r2SCAN run on Ga12AuY4 (space group Im-3m) finished: unscreened free-electron (Drude) plasma energy = 4.08 eV, lowest plasmon energy = 14.13 eV, plasmonic figure of merit −ε′/ε″ at 633 nm = 0.29, solar absorptivity of the opaque material = 31 %, luminous transmittance T_lum for a 10 nm thin film = 13 %, ⟨ε_2^inter⟩ (800–2500 nm) = 59
r2SCAN run on wurtzite gallium phosphide (space group P6_3mc), absolute temperature 600 K finished: κ_lat = 44 W/m·K, κ_L (isotopically pure) = 45 W/m·K, κ_lat (grain size 100 nm) = 14 W/m·K, thermal diffusivity due to phonons = 22 mm²/s, isochoric heat capacity Cv = 1.97 MJ/(m³ K), heat-capacity-weighted relative anharmonic linewidth (% of phonon frequency) = 1.3
optPBE-vdW run on CdMn2Si (space group P4/mmm) finished: min. optical phonon freq. at Γ (imag. as negative) = 98.30 cm⁻¹
SevenNet-0 (machine-learned potential) run on GaInZn4O7 (space group P6_3/mmc), -2.4% biaxial strain parallel to (11-20) finished: V/N = 12.1 Å³ per atom
r2SCAN run on chlorate of potash (KClO3) (space group I-43m) finished: V/N = 17.0 Å³ per atom [measured: KClO3 (P21/m): volume = 17.05 Å³/atom (diffraction)]
r2SCAN+U run on WNb3Ba2O12 (space group R-3m) finished: Néel transition temperature = 5.5 K, T_MFA = 7.5 K, Weiss temperature = -7.5 K, bandwidth of spin-wave excitations = 3.9 meV, maximum magnon velocity v_max = 3.5 km/s, spin-wave velocity along the slowest direction = 1.8 km/s
r2SCAN run on Heusler AlTiCo2(100) surface (space group Fm-3m), terminated by a half-occupied layer of Co over TiAl finished: specific surface energy = 3.03 J m⁻²
HSE06 run on Pb2HfSrO6 (space group F-43m) finished: V/N = 14.5 Å³ per atom